Computed values

[r²SCAN] L12 Pt3Lu, no spin: D_calc = 18.98 g/cm3, crystal binding energy relative to isolated atoms = 6.46 eV/atom, DOS at EF = 0.74 per eV per atom
[r²SCAN] AcInTe2 (space group Fm-3m, #225): mean atomic volume = 33.3 Å^3/atom
[r²SCAN] VZnAgO4 (space group Pc, #7): shear modulus G = 14 GPa, Young's modulus = 39 GPa
[PBE] AlInP2 (space group P-4m2, #115), +1.6% uniaxial strain along [110], other dimensions held: calculated minimum direct band gap = 1.450 eV; vs measured: In0.5Al0.5P (zincblende random alloy, F-43m): smallest direct gap = 2.6 eV (film, low-temperature optical absorption)
[MACE-MPA-0+D3(BJ) (machine-learned potential)] tiemannite (HgSe), at 8 GPa: mean atomic volume = 26.2 Å^3/atom; vs measured: HgSe (F-43m) at ambient pressure: volume = 28.15 Å³/atom (diffraction)
[PBEsol] xenotime-type LuAsO4: K0 = 147 GPa
[r2SCAN+rVV10] BaSiF6 (space group R-3, #148): D_calc = 4.59 g/cm3, crystal binding energy relative to isolated atoms = 5.44 eV/atom; vs measured: BaSiF6 (R-3m): density = 4.279 g/cm³ (288 K)
[EAM (force field)] L10 NiFe (space group P4/mmm), +1.5% biaxial strain in the (100) plane: frequency of the lowest Γ-point optical mode (negative values denote imaginary frequencies) = 185.2 cm⁻¹
[r²SCAN] rhombohedral GeTe: frequency of the lowest Γ-point optical mode (negative values denote imaginary frequencies) = 103.9 cm⁻¹
[PET-MAD-S 1.6+D3(BJ) (machine-learned potential)] AlScN2 (space group P-4m2, #115), -0.8% biaxial strain in the (001) plane: mean atomic volume = 12.2 Å^3/atom
[r2SCAN+rVV10] PbLiCl3 (space group Pnma, #62): formation enthalpy = -1.68 eV/atom
[PBEsol] B1 NaF: K0 = 50 GPa; vs measured: bulk modulus = 46.5 GPa (NaCl structure, 298 K, adiabatic)
[r²SCAN] SnLiAsTe (space group Pca21, #29): optical dielectric constant = 8.52, min. optical phonon freq. (Γ point) = 35 cm⁻¹, wavenumber of the highest vibrational mode at the Brillouin zone center with TO–LO splitting = 340 cm⁻¹
[PBEsol] Zn2Au (space group Fm-3m, #225): D_calc = 10.13 g/cm3, mean nearest-neighbour distance = 2.594 Å, lattice parameter a = 5.990 Å, average distance from the Zn site to its 4 nearest neighbors = 2.594 Å
[PBEsol] RuMoCu2 (space group P4/mmm, #123): frequency of the lowest Γ-point optical mode (negative values denote imaginary frequencies) = 113.4 cm⁻¹, phonon-limited basal-plane resistivity at 300 K = 11.33 uOhm cm, phonon resistivity ρph parallel to c at T = 300 K = 90.89 uOhm cm, electron-phonon mass enhancement parameter λ = 0.591, mean free path of electrons at 300 K = 5.497 nm
[r2SCAN+rVV10] InCsO2 (space group P4/nmm, #129): D_calc = 5.87 g/cm3, decomposition energy ΔEd (compound minus competing phases) = 59 meV atom⁻¹, crystal binding energy relative to isolated atoms = 3.97 eV/atom
[r²SCAN] Heusler SnPt2Sc: mean atomic volume = 17.8 Å^3/atom; vs measured: volume = 17.28 Å³/atom (diffraction)
[r²SCAN] KBCN (space group Cc, #9): D_calc = 1.73 g/cm3, decomposition energy ΔEd (compound minus competing phases) = 579 meV atom⁻¹, crystal binding energy relative to isolated atoms = 4.99 eV/atom
[r²SCAN] Be3AuTa2 (space group P63/mmc, #194): mean atomic volume = 12.8 Å^3/atom
[r²SCAN] FeLi4SbO6 (space group C2, #5): formation enthalpy = -1.99 eV/atom
[r²SCAN] Ra2BaZrO5 (space group P4/nmm): formation enthalpy = -3.14 eV/atom
[PBEsol] NiMgAs (space group F-43m, #216): D_calc = 5.601 g/cm3, mean nearest-neighbour distance = 2.477 Å, lattice parameter a = 5.721 Å, average distance from the As site to its 4 nearest neighbors = 2.477 Å
[r²SCAN] CaTi2O5 (space group C2/m): formation enthalpy = -3.25 eV/atom
[r2SCAN+U] OsCrCeO6 (space group P312, #149): D_calc = 7.17 g/cm3, decomposition energy ΔEd (compound minus competing phases) = 36 meV atom⁻¹
[PBEsol] Cd3HgMg2Sc2 (space group R3m, #160): calculated bandgap energy = 0.00 eV
[PET-OMAD-S+D3(BJ) (machine-learned potential)] VLuS4 (space group I41/amd, #141) (remark: without LO-TO splitting): ω_max(Γ) = 518 cm⁻¹
[PBE] GaYN2 (space group P3m1, #156), -2% biaxial strain in the (0001) plane: harmonic mean of the directional hole effective masses = 2.409 m_e, energy relative to the unstrained structure = 6.367 meV atom⁻¹, average in-plane stress (tensile positive) = -3.409 GPa
[GW (G0W0 from r2SCAN)] CsNaAsH (space group P3m1): calculated bandgap energy = 2.35 eV
[WC] Cs2AgSbCl6 double perovskite (space group Fm-3m): calculated minimum direct band gap = 2.274 eV
[r²SCAN] Al8Pt4Sr4Li7 (space group R-3m, #166): formation enthalpy = -0.60 eV/atom
[r2SCAN, of the electrons alone] CuKrI (space group P4/nmm, #129): index of refraction = 1.866, birefringence = 0.264
[r²SCAN] CsBrF4 (space group Immm, #71): static k value = 6.7